First-principles data

MS2 gives TaPd2 in Immm (remark: doubtful: the average over energy may be far from the value at the Fermi level itself, and can even change the other way) a density of states N(E) averaged over approximately EF ± 0.2 eV of 0.589 states/eV per atom.
DFT (r2SCAN) predicts that BaV4O10 in C2/m has a largest atom-resolved magnetic moment of 0.44 μ_B, a magnetisation μ0M of 0.00 T and an energy of the lowest non-ferromagnetic order relative to the ferromagnetic state of -1 meV per magnetic atom.
DFT (r2SCAN) predicts that CuZn2Ga8 in C2/m has a gallium 4p occupation number per atom of 2.1 and a Ga 4p-band center vs. EF (occupied states) of -4.02 eV.
hybrid DFT (HSE06) predicts that a (010)-oriented surface of Bi3AsS3 in P2_1/m (film thickness 10.3 Å) has a conduction band minimum below the vacuum level of 4.39 eV.
DFT (r2SCAN) gives a (001)-oriented surface of NiP (nickel monophosphide) in Cmc2_1 (outermost layer half a layer of P, subsurface P and, on the other side, outermost layer half a layer of P, subsurface 2 Ni) an average surface energy of the two slab faces of 1.30 J m-2 and an average isotropic surface stress (positive = tensile) of 2.4 N/m.
DFT (r2SCAN) gives Cu7Se2S2 in Cmmm a DOS(EF) of 0.52 per eV per atom.
DFT (r2SCAN) gives K3CuF6 (potassium hexafluorocuprate(III)) in P-1 an E_f of -2.57 eV per atom.
DFT (r2SCAN) gives Ta2O3(SeO3)2 in P2_1/c a K/G of 1.79, a speed of sound (longitudinal) of 4.42 km/s, a vt of 2.50 km/s, an average speed of sound of 2.78 km/s, a Debye temperature TD of 339 K and a theoretical minimum κL of 0.88 W/m·K.
hybrid DFT (HSE06) gives GeVF5 in C2/c a calculated band gap of 3.08 eV.
DFT (r2SCAN) predicts that LaCuH4 in P2_1/m has an E_f of -0.45 eV per atom.
r2SCAN+D3(BJ) gives SiO2 in C2221 (+3% uniaxial strain along [001]) a calculated Eg (direct) of 6.360 eV. In the lab, unstrained SiO2 (P42/mnm) shows an optical gap of 8.75 eV (single crystal, 290 K, optical absorption threshold).
DFT-PBEsol predicts that LiAgGeO3 in P2_12_12_1 (remark: doubtful) has an average ε∞ of 4.446 and a zero-frequency electronic refractive index (directional average) of 2.108.
DFT (r2SCAN) gives pyrochlore ytterbium titanate a magnitude of the Yb spin magnetic moment with spin-orbit coupling of 0.83 μ_B and a total spin moment M_spin with spin–orbit coupling (SOC) of 1.84 μB per formula unit.
DFT (r2SCAN) gives BaC8 in P6/mmm a colour parameter L* of 81, a CIE a* of -2, a CIE 1976 b* coordinate of 13 and a CIELAB chroma of 13.
r2SCAN+rVV10 gives Zr3RuZn2 in P-3m1 a calculated ε(lowest unoccupied) − ε(highest occupied) of 0.000 eV.
DFT (r2SCAN) gives Na3Cr3SiSe8 in R-3m a largest local spin moment inside an integration sphere of 2.90 μ_B.
hybrid DFT (HSE06) gives a (010)-oriented surface of Na2UO4 (sodium monouranate) in Pbam (outermost layer NaO, subsurface O, from the bulk band edges) a conduction band minimum below the vacuum level of 2.24 eV.
DFT (r2SCAN) gives AgScSnSe3 in Cmcm an electron effective mass along the b axis of 0.54 m_e, an electron effective mass along the c axis of 0.64 m_e and a me*[100] of 0.69 m_e.
DFT (r2SCAN) gives Ca3TiOS4 in P1 a ρ of 2.78 g/cc, an energy relative to competing phases of 50 meV/atom and a cohesive energy of 5.24 eV per atom.
r2SCAN+rVV10 predicts that P6/mmm SrPd5(10-10) on Pmn21 AgCd2GaS4(010) has a smallest cross-interface atomic separation of 2.33 Å and an interface dipole barrier of -0.14 eV.
DFT-PBEsol gives CsRbLiRhBr6 in P3m1 (+3% biaxial strain in the (11-20) plane, other dimensions held) a lowest ω_opt(Γ) (< 0 if imaginary) of 28.42 cm⁻¹, an average ε∞ of 3.570 and a zero-frequency electronic refractive index (directional average) of 1.889.
DFT (r2SCAN) predicts that the (100) surface of Sr(OH)2 in Pnma (ending in H over H and O, from the bulk band edges) has a surface ionization potential of 5.19 eV.
DFT (r2SCAN) predicts that YSc2Fe4Ni2Si6 in I4/mmm has a G-modulus of 71 GPa and a Young's modulus (Y) of 181 GPa.
PBEsol on HSE06 bands gives mobile electrons in hexagonal InGaO3 in P6_3/mmc a μ_drift (300 K) of 360 cm² V⁻¹ s⁻¹, a μw (300 K) of 42 cm² V⁻¹ s⁻¹, a diffusivity at 300 K of 9.3 cm²/s, a momentum relaxation time at 300 K of 50 fs, a relative contribution of the acoustic branches to electrical resistivity (nearest 5%) of 0.00 and a m*_cond(300 K) of 0.25 m_e.
r2SCAN+rVV10 predicts that Cu3P4S3I3 in Pnma has an E_f of -0.22 eV per atom.
DFT (r2SCAN) gives Y3GaOS in P21/m a PDOS(EF) of yttrium 4d orbitals per eV per atom of Y of 0.48, a PDOS(EF) of gallium 4s orbitals per eV per atom of Ga of 0.007, a PDOS(EF) of gallium 4p orbitals per eV per atom of Ga of 0.23, a PDOS(EF) of oxygen 2p orbitals per eV per atom of O of 0.037 and a PDOS(EF) of sulfur 3p orbitals per eV per atom of S of 0.031.
DFT (r2SCAN) gives Mg3Pd2Ga4 in C2/m a C11 of 140 GPa, a C12 of 40.5 GPa, a C13 of 60.5 GPa, a C22 of 169 GPa, a C23 of 85.8 GPa and a C33 of 126 GPa.
r2SCAN+D3(BJ) gives SO3 (sulphur trioxide) in P-42_1c (under 1 GPa) an a of 9.080 Å, a c-axis lattice parameter of 4.796 Å, a ρ of 2.689 g/cc, an average nearest-neighbor distance of 1.454 Å, a shortest O–X distance (X in the first shell) of 1.397 Å and a longest O bond length in the first coordination shell of 1.639 Å. In experiments on SO3 (phase not stated) at ambient pressure, the density is 2.29 g/cm³ (298 K).
DFT (r2SCAN) gives Tl2CdSnTe4 in I-42m (remark: without LO-TO splitting) a highest phonon wavenumber at q = 0 (without LO–TO splitting) of 182 cm⁻¹.
r2SCAN+rVV10 with HSE06 band edges gives Al(111) on a Mg2Ge(110) substrate, lattice match 4 (remark: this method failed a lab check: a barrier's change between two metals on one substrate) a Schottky barrier to the conduction band of -0.0186 eV and a Schottky barrier to the valence band of 0.440 eV.
r2SCAN with HSE06 band edges predicts that TiN on InGaP2(110) (remark: this method failed a lab check: a barrier's change between two contacts on one III–V crystal; this method failed a lab check: a barrier's change between two nitrides or other such compounds on Si or Ge) has a Schottky barrier to the conduction band of 0.60 eV and a Schottky barrier to the valence band of 1.13 eV.
DFT (r2SCAN) gives an AuBa gate on ZrO2 (remark: a learned potential made the glass) a workfunction of the detached gate metal of 2.41 eV and an ideal work of separation with unrelaxed surfaces of 2.02 J m-2.